With SOGGA11, we obtain for tetragonal Ag1 Cu1 Ga2 La1 (space group I-4m2) a volume of 21 Å³ per atom.
With DFT-r2SCAN, we obtain for hexagonal Ga1 Ru1 Zr1 (space group P-62m) a volume of 17 Å³ per atom.
With DFT-PBEsol, we obtain for rhombohedral F6 Na1 Rh1 (space group R-3) (under biaxial strain of +0.5% in the (0001) plane) (remark: doubtful: the cell may not be fully relaxed) a volume of 15 Å³ per atom.
Calculations on hexagonal P5 Sc1 Ti4 (space group P63/mmc) with r2SCAN+rVV10 yield a volume of 16 Å³ per atom.
With DFT-PBEsol, we obtain for AgCuAl3 (space group I4mm) a volume of 15 Å³ per atom.
Calculations on tetragonal N1 Ti1 W2 (space group P4/nmm) with DFT-r2SCAN yield a volume of 13 Å³ per atom.
Calculations on Ca5Ga2Al (space group I4/mcm) with DFT-r2SCAN yield a volume of 30 Å³ per atom.
Calculations on hexagonal BaNiO3 (barium nickel trioxide) (space group P63cm) with r2SCAN+U yield a volume of 13 Å³ per atom. In experiments on BaNiO3 (P63mc), the volume is 13.20 Å³/atom (diffraction).
Calculations on trigonal Ag1 Mg6 Pt2 (space group P-3m1) with MACE-MPA-0 (machine-learned potential) yield a volume of 18 Å³ per atom.
With DFT-HSE06, we obtain for tetragonal Ni2 Si2 Sr1 (space group I4/mmm) (under biaxial strain of -2.4% in the (001) plane) a volume of 17 Å³ per atom.
Calculations on orthorhombic Ag8 Hf1 Mg2 Ti1 (space group Immm) with DFT-HSE06 yield a volume of 18 Å³ per atom.
With DFT-PBE, we obtain for TmPO4 (space group I41/amd) a volume of 12 Å³ per atom. Measurements on TmPO4 (I41/amd) find a volume of 11.62 Å³/atom (diffraction).
With r2SCAN+rVV10, we obtain for monoclinic Po5 Ra6 (space group C2/m) a volume of 53 Å³ per atom.
Calculations on Co3Rh4Pt (space group P-6m2) with DFT-r2SCAN yield a volume of 13 Å³ per atom.
Calculations on hexagonal CsBrCl2 (cesium bromodichloride) (space group P63/mmc) with vdW-DF yield a volume of 52 Å³ per atom.
Calculations on hexagonal Ac1 Ge3 V1 (space group P63/mmc) with DFT-r2SCAN yield a volume of 21 Å³ per atom.
Calculations on RuPd7Pt4 (space group P-3m1) with DFT-r2SCAN yield a volume of 15 Å³ per atom.
With PET-MAD-S 1.6 (machine-learned potential), we obtain for orthorhombic As1 Ba4 H2 Sb1 (space group Imma) a volume of 31 Å³ per atom.
Calculations on monoclinic Au1 S2 Sb1 (space group Cm) with r2SCAN+D3(BJ) yield a volume of 23 Å³ per atom.
With DFT-r2SCAN, we obtain for hexagonal Au1 Ge1 (space group P63/mmc) a volume of 20 Å³ per atom.
Calculations on C4H12Cl2CuN20 (space group P4nc) with HSE06+D3(BJ) yield a volume of 10 Å³ per atom. Measurements on it find a volume of 10.27 Å³/atom (294 K, diffraction).
Calculations on Ca2Cu4SbAs3 (space group P-4m2) with DFT-r2SCAN yield a volume of 19 Å³ per atom.
With DFT-PBEsol, we obtain for InPSnS (space group R3m) a volume of 25 Å³ per atom.
Calculations on hexagonal Al2 As1 Sb1 (space group P-6m2) (3/3 SL) with DFT-r2SCAN yield a volume of 21 Å³ per atom.
Calculations on tetragonal As1 Gd1 O1 Zn1 (space group P4/nmm) with MACE-MPA-0 (machine-learned potential) yield a volume of 18 Å³ per atom.
Calculations on ZrMoN2 (space group P-6) with DFT-PBEsol yield a volume of 11 Å³ per atom.
With DFT-PBEsol, we obtain for orthorhombic Ge1 Si8 Sn1 (space group Imm2) (uniaxially strained by +1% along [001]) a volume of 22 Å³ per atom.
Calculations on Tl-2212 (TBCCO-2212) with r2SCAN+U yield a volume of 15 Å³ per atom. As measured, it has a volume of 14.52 Å³/atom (diffraction).
With r2SCAN+D3(BJ), we obtain for triclinic C20H16Br2 (space group P-1) (under biaxial strain of -0.75% in the (001) plane) a volume of 10 Å³ per atom. As measured, unstrained C20H16Br2 (P-1) has a volume of 10.60 Å³/atom (133 K, diffraction).
With DFT-r2SCAN, we obtain for Sm-124 (Ba2SmCu4O8) a volume of 14 Å³ per atom.
Calculations on tetragonal La2 Mg1 Ni4 Sn3 (space group P-4m2) with DFT-r2SCAN yield a volume of 20 Å³ per atom.
Calculations on Mg2Ga2S3Te2 (space group P-3m1) with rev-vdW-DF2 yield a volume of 24 Å³ per atom.